## K₂W₃Mo₃Te₆ in P6̄, No. 174
r2SCAN+rVV10 results
G: 23 GPa
modulus of elasticity: 57 GPa

## LiLuMgAs2 in P3m1
r2SCAN results
G: 49 GPa
modulus of elasticity: 117 GPa

## cubic barium stannate in Pm3̄m, No. 221
r2SCAN results
G: 103 GPa
modulus of elasticity: 253 GPa
experimental value: shear modulus 99.9 GPa (cubic, ceramic, 298 K, about 95% dense), Young's modulus 244 GPa (powder, ultrasonic pulse-echo)

## Fe₂Sc₃Al₃O₁₂ in Ia3̄d, No. 230
r2SCAN+U results
G: 89 GPa
modulus of elasticity: 230 GPa

## TaZn₃ in Pm3̄m, No. 221, NSP calculation
r2SCAN results
G: 83 GPa
modulus of elasticity: 210 GPa

## K₃Cu₃As₂ in R3̄m, No. 166
r2SCAN+rVV10 results
G: 14 GPa
modulus of elasticity: 37 GPa

## Mn₂CoNi in Fm3̄m, No. 225
r2SCAN results
G: 109 GPa
modulus of elasticity: 274 GPa

## DyCu₂Ge₂ in I4/mmm, No. 139
PBE results
G: 53.9 GPa
modulus of elasticity: 137 GPa

## K₂PtS₂ in Immm, No. 71
r2SCAN+rVV10 results
G: 23 GPa
modulus of elasticity: 60 GPa

## Na2O2 in P-62m
r2SCAN results
G: 35.1 GPa
modulus of elasticity: 87 GPa

## LiBS₂ (lithium metathioborate) in I4̄2d, No. 122
PBE results
G: 39 GPa
modulus of elasticity: 99 GPa

## BaU₂O₇ (barium diuranate) in I4₁/amd, No. 141
r2SCAN+rVV10 results
G: 44 GPa
modulus of elasticity: 114 GPa